Computed values

compound; symmetry; system; theory; remark; result; experiment
brizziite (NaSbO3); -; -; HSE06+D3; -; "theoretical direct band gap 5.15 eV; density 5.13 g cm⁻³; energy above the lowest-energy combination of other phases -75 meV/atom"; band gap = 3.6 eV (ilmenite), density = 4.8 g/cm³ (powder, commercial grade, about 95% pure)
MnMgLa2Sr2O8; C2/m; -; HSE; -; theoretical direct band gap 2.45 eV; -
InSb3S6; Cmc2_1; -; HSE; -; "theoretical direct band gap 2.03 eV; theoretical E_g (with SOC) 1.91 eV; theoretical minimum direct band gap with spin-orbit coupling 1.98 eV"; -
AlPmO3; R-3c; -; HSE; 4f levels left out; "theoretical direct band gap 6.03 eV; theoretical E_g (with SOC) 5.97 eV"; -
1T-ZrSe2; P-3m1; on the r2SCAN+rVV10 structure; LAK; -; theoretical direct band gap 1.46 eV; smallest direct gap = 1.61 eV
IrScCa2O6; P2_1/c; -; HSE; -; theoretical direct band gap 1.02 eV; -
BeSiN2; Pmc2_1; -; HSE; -; theoretical direct band gap 6.98 eV; -
WSb2O6; Pmn2_1; -; HSE; -; theoretical direct band gap 3.55 eV; WSb2O6 (P-1): band gap = 2.38 eV (nanostructure, UV-vis absorption edge of a suspension)
GdSO3F; P2_1/m; -; HSE; -; theoretical direct band gap 6.30 eV; -
Rb2CdPb; Cmcm; -; HSE06+D3; -; "theoretical direct band gap 0.54 eV; theoretical E_g (with SOC) 0.37 eV; density 5.14 g cm⁻³; energy above the lowest-energy combination of other phases -19 meV/atom"; -
NaZnFe2(PO4)3; P212121; -; HSE; -; theoretical direct band gap 3.98 eV; -
AgSbSe; Pnma; -; r2SCAN+rVV10; -; "theoretical direct band gap 0.16 eV; theoretical E_g (with SOC) 0.07 eV"; -
chalcopyrite GaAgS2; -; at the r2SCAN geometry; HSE; -; theoretical direct band gap 2.25 eV; band gap = 2.7 eV
BiNb3O9; P21/m; -; HSE; -; theoretical direct band gap 3.44 eV; -
1:2 ordered perovskite Ta2MgBa3O9; -; -; HSE06, corrected for spin-orbit coupling; -; theoretical direct band gap 4.98 eV; -
Yb(IO3)3·2H2O; P-1; -; HSE; -; theoretical direct band gap 4.44 eV; -